Calculated properties

N4 Nb1 Sc2 Zr1 (space group P2/m); DFT (r2SCAN); E_hull 85 meV atom⁻¹; cohesive energy of the solid 6.82 eV/atom; DOS(E_F) 0.33 per eV per atom; Sommerfeld constant without mass enhancement 6.24 mJ/(mol K²); mass density 6.07 g/cm3
As2 Ti1 V1 (space group Pmc2₁); PBEsol+DMFT; γ_el 16.844 mJ/(mol K²)
Cr3Co13 (space group Amm2); DFT (r2SCAN); E_hull 132 meV atom⁻¹; cohesive energy of the solid 4.36 eV/atom; DOS(E_F) 0.67 per eV per atom; Sommerfeld constant without mass enhancement 25.1 mJ/(mol K²); mass density 8.50 g/cm3
Ag2 P1 S5 (space group Cm); r2SCAN+rVV10; E_hull 106 meV atom⁻¹; cohesive energy of the solid 3.26 eV/atom; DOS(E_F) 0.33 per eV per atom; Sommerfeld constant without mass enhancement 6.24 mJ/(mol K²); mass density 3.85 g/cm3
Ca2 Ga1 Ge4 Rh3 (space group P4̄m2); DFT (r2SCAN); E_hull 115 meV atom⁻¹; cohesive energy of the solid 4.53 eV/atom; DOS(E_F) 0.53 per eV per atom; Sommerfeld constant without mass enhancement 12.5 mJ/(mol K²); mass density 6.84 g/cm3
ZnCl₂ (zinc chloride) (space group Pna2₁); r2SCAN+rVV10; vib. entropy (50 K) 17.7 J/(mol K); vib. entropy (100 K) 43.2 J/(mol K); vib. entropy (200 K) 81.9 J/(mol K); vib. entropy (298 K) 108.6 J/(mol K); vib. entropy (600 K) 159.0 J/(mol K); vib. entropy (1000 K) 196.8 J/(mol K); vs observed: ZnCl2 (α, I-42d): standard entropy 111.5 J/(mol K) (298 K)
Al1 B2 Hf2 Mn5 (space group P4/mbm); DFT (r2SCAN); E_hull 80 meV atom⁻¹; cohesive energy of the solid 4.86 eV/atom; DOS(E_F) 0.49 per eV per atom; Sommerfeld constant without mass enhancement 11.5 mJ/(mol K²); mass density 9.03 g/cm3; SOC-corrected formation energy -0.376 eV/atom
Ag1 O6 Y3 (space group P1̄); DFT (r2SCAN); vib. entropy (50 K) 12 J/(mol K); vib. entropy (100 K) 48 J/(mol K); vib. entropy (200 K) 132 J/(mol K); vib. entropy (298 K) 205 J/(mol K); vib. entropy (600 K) 359 J/(mol K); vib. entropy (1000 K) 482 J/(mol K)
rock-salt zinc oxide (ZnO); PET-OMAD-S (machine-learned potential); average linear thermal expansion coefficient at 300 K 17.94 ppm/°C; average Grüneisen parameter at 300 K 2.581; Cp (300 K) 45.04 J/(mol K); entropy (298.15 K) 48.50 J/(mol K); vs observed: ZnO (Fm-3m): linear thermal expansion coefficient 15.9 10⁻⁶/K (nanostructure, 298 K, X-ray powder diffraction); ZnO (P63mc): Grüneisen parameter 0.64 (298 K); ZnO (zincite, P63mc): heat capacity 40.25 J/(mol K) (298 K), standard entropy 43.9 J/(mol K) (298 K)
Si4 Ta3 Ti3 (space group Amm2); DFT (r2SCAN); E_hull 0.0 meV atom⁻¹; cohesive energy of the solid 6.43 eV/atom; DOS(E_F) 0.32 per eV per atom; Sommerfeld constant without mass enhancement 7.5 mJ/(mol K²); mass density 8.67 g/cm3; SOC-corrected formation energy -0.773 eV/atom
Ga1 Pd3 Sr4 (space group Pmm2); DFT (r2SCAN); E_hull 33 meV atom⁻¹; cohesive energy of the solid 3.37 eV/atom; DOS(E_F) 0.38 per eV per atom; Sommerfeld constant without mass enhancement 7.28 mJ/(mol K²); mass density 5.38 g/cm3
Au4 Cu1 Ni1 (space group C2/m); DFT (r2SCAN); E_hull 89 meV atom⁻¹; cohesive energy of the solid 3.64 eV/atom; DOS(E_F) 0.36 per eV per atom; Sommerfeld constant without mass enhancement 5.16 mJ/(mol K²); mass density 16.11 g/cm3; SOC-corrected formation energy 0.054 eV/atom
NbMoO4 (space group I-4m2), (100) surface, 4.0 Å film; PBEsol+DMFT; γ_el 21.810 mJ/(mol K²)
V2ZnO (space group Cmcm); PBEsol+DMFT; γ_el 7.232 mJ/(mol K²)
N3 Ta1 V2 (space group R32); DFT (PBEsol); entropy (298.15 K) 78.12 J/(mol K)
VO (space group R-3m); PBEsol+DMFT; γ_el 6.266 mJ/(mol K²)